Compound & Symmetry & System & expt. & Theory & Remark & Magnetic ions' share of the states at the poorer edge of the gap by DMFT, taken as 0 if there is no gap or a wide band sets it [%] & Electronic heat capacity coefficient by DMFT [mJ/(mol K²)] \\
\hline
AlNi$_6$Ge & P4/mmm & - & - & r2SCAN+DMFT at 600 K with a fixed double counting & - & 0.00 & 26.80 \\
Cr$_3$NbTi$_2$Si$_3$ & Amm2 & double counting: fixed, bands: r2scan, kelvin: 600 & - & r2SCAN+DMFT at 600 K with a fixed double counting & - & 0.00 & 42.3 \\
Be$_3$Mn$_5$Si$_7$ & Fmm2 & double counting: fixed, bands: r2scan, kelvin: 600 & - & r2SCAN+DMFT at 600 K with a fixed double counting & - & 0.00 & 26 \\
AlV$_5$Ti$_2$ & P4/mmm & double counting: fixed, bands: pbesol, kelvin: 600 & - & PBEsol+DMFT at 600 K with a fixed double counting & - & 0.00 & 56 \\
413 MAX phase Ti$_4$AlN$_3$ & - & double counting: fixed, bands: pbesol, kelvin: 600 & Ti4AlN3 (P63/mmc): Sommerfeld coefficient = 8.08 mJ/(mol K²) & PBEsol+DMFT at 600 K with a fixed double counting & - & 0.00 & 3.2 \\
Sc2Ni3Ge4 & Cmce & - & - & r2SCAN+DMFT at 600 K with a fixed double counting & - & 0.00 & 10.71 \\
Fe$_2$Hf$_3$Si$_3$ & Cmcm & - & - & r2SCAN+DMFT at 600 K with a fixed double counting & - & 0.00 & 17.44 \\
Al$_4$CoY$_2$Ge$_2$ & I4/mmm & - & - & r2SCAN+DMFT at 600 K with a fixed double counting & - & 0.00 & 4.365 \\
Al$_5$Ti$_3$ & Pmmm & - & - & r2SCAN+DMFT at 600 K with a fixed double counting & - & 0.00 & 11.36 \\
ThRu2Ge2 & I4/mmm & - & - & r2SCAN+DMFT at 600 K with a fixed double counting & - & 0.00 & 4.80 \\
Ga$_2$CoGd & Cmcm & double counting: fixed, bands: pbesol, kelvin: 600 & - & PBEsol+DMFT at 600 K with a fixed double counting & - & 0.00 & 10.08 \\
TmNiGa & Pnma & - & - & r2SCAN+DMFT at 600 K with a fixed double counting & 4f levels left out & 0.00 & 4.11 \\
Ni5Pd12Zn & Cmmm & - & - & PBEsol+DMFT at 600 K with a fixed double counting & - & 0.00 & 162 \\
C54-TiSi$_2$ & - & double counting: fixed, bands: r2scan, kelvin: 600 & TiSi2 (Fddd): Sommerfeld coefficient = 3.36 mJ/(mol K²) (from 1.6 to 22 K, from the heat capacity, on a single crystal) & r2SCAN+DMFT at 600 K with a fixed double counting & - & 0.00 & 2.61 \\
Mo3Mn3C & Fd-3m & double counting: fixed, bands: pbesol, kelvin: 600 & - & PBEsol+DMFT at 600 K with a fixed double counting & - & 0.00 & 37.1 \\
Ti$_2$ZrS & Cmcm & - & - & PBEsol+DMFT at 600 K with a fixed double counting & - & 0.00 & 7.16 \\